{"compound": "Ag₇AsS₆", "space_group": "#198", "method": "AM05", "volume [Å^3/atom]": 20.0, "measured": "volume 20.52 Å³/atom (diffraction)"}
{"compound": "Mo2V2C3", "space_group": "R3m", "system": "at 12 GPa", "method": "GGA-PBEsol", "volume [Å^3/atom]": 9.9}
{"compound": "Ti2Pb", "space_group": "Cmcm", "method": "PET-OMat-S (machine-learned potential)", "volume [Å^3/atom]": 19.4}
{"compound": "PtCdAg₂", "space_group": "#99", "method": "MS0", "volume [Å^3/atom]": 16.8}
{"compound": "Ag₃LaGa₂O₆", "space_group": "#12", "system": "-2% axial strain in the [100] direction", "method": "HSE", "volume [Å^3/atom]": 13.9}
{"compound": "GeSi9C2", "space_group": "Pmm2", "system": "+0.8% uniaxial strain along [100]", "method": "GFN1-xTB (tight binding)", "volume [Å^3/atom]": 18.0}
{"compound": "LaMgPtAu", "space_group": "#160", "method": "r²SCAN", "volume [Å^3/atom]": 22.4}
{"compound": "SrGeP2O8", "space_group": "C2/m", "method": "GGA-PBEsol", "volume [Å^3/atom]": 12.2, "measured": "SrGeP2O8 (C2/c): volume 12.17 Å³/atom (293 K, diffraction)"}
{"compound": "Ba₄Hf₃O₁₀", "space_group": "#139", "method": "r²SCAN", "volume [Å^3/atom]": 15.3}
{"compound": "15R-ZnS", "method": "r²SCAN", "volume [Å^3/atom]": 19.6, "measured": "volume 19.85 Å³/atom (15-layer polytype, diffraction)"}
{"compound": "Zr4CoNi", "space_group": "I422", "method": "LDA", "volume [Å^3/atom]": 17.1}
{"compound": "VMoTc₂", "space_group": "#225", "method": "r²SCAN", "volume [Å^3/atom]": 14.3}
{"compound": "Zr₂InAl", "space_group": "#123", "method": "PET-MAD-S 1.6 (machine-learned potential)", "volume [Å^3/atom]": 20.6}
{"compound": "Ba₄ZrSe₆", "space_group": "#167", "method": "r²SCAN+rVV10", "volume [Å^3/atom]": 31.6}
{"compound": "LaNi₁₀Si₂", "space_group": "#71", "method": "r²SCAN", "volume [Å^3/atom]": 12.1}
{"compound": "SiB6", "space_group": "Pm-3m", "method": "optB86b-vdW", "volume [Å^3/atom]": 10.1, "measured": "volume 10.06 Å³/atom (diffraction)"}